{"compound": "Y4Ag4Se3STe4", "space_group": "Pm", "method": "B3LYP", "theoretical energy band gap [eV]": 2.8}
{"compound": "AcNiSn2", "space_group": "Cmcm", "method": "r2SCAN", "Sn 5s electron count per atom (filled states)": 1.3, "occupied Sn 5s band centre relative to EF [eV]": -7.67, "Sn 5p electron count per atom (filled states)": 2.8, "occupied Sn 5p band centre relative to EF [eV]": -2.89}
{"compound": "indium phosphide (100) with a barium indate (100) overlayer", "method": "r²SCAN+rVV10", "shortest nearest-neighbor distance across the interface [Å]": 1.57, "potential step due to the interface dipole [eV]": -1.97}
{"compound": "Nd2Fe2O3Se2", "space_group": "I4/mmm", "system": "at 600 K", "method": "r2SCAN", "cubic anharmonic force as a percentage of the harmonic force at classical thermal displacements": 26, "four-phonon scattering as a percentage of all scattering of heat-carrying phonons": 24, "percentage contribution of tunneling to thermal conductivity": 12}
{"compound": "CaIrO3F", "space_group": "Pca2_1", "method": "r2SCAN", "net magnetization [μ_B/atom]": 0.0}
{"compound": "Co3C", "space_group": "Pnma", "experiment": "bulk modulus 237 GPa (synchrotron XRD in a diamond anvil cell)", "method": "r2SCAN", "slope of ω(P) for the highest-energy phonon [cm-1/GPa]": 2.9, "−d ln ω_max/d ln V": 1.18, "minimum mode Grüneisen parameter for frequencies at or above 50 cm-1": 0.91, "bulk modulus of elasticity [GPa]": 249}
{"compound": "Si7C", "space_group": "P-43m", "system": "at 600 K", "method": "r2SCAN", "heat-carrier mean free path (median) [nm]": 97, "v_median of heat-carrying phonons [km/s]": 4.7, "median lifetime of the phonons responsible for heat conduction [ps]": 16}
{"compound": "AgScP2Se6", "space_group": "P-31c", "system": "Br substitutional on Se (Br_Se)", "method": "r²SCAN+rVV10 with HSE06 band edges", "(+/0) donor level above the valence band [eV]": 0.94, "donor ionization energy (+/0) [eV]": 1.44, "acceptor ionization energy (0/−) [eV]": 0.97, "(0/−) acceptor level below the conduction band [eV]": 1.41}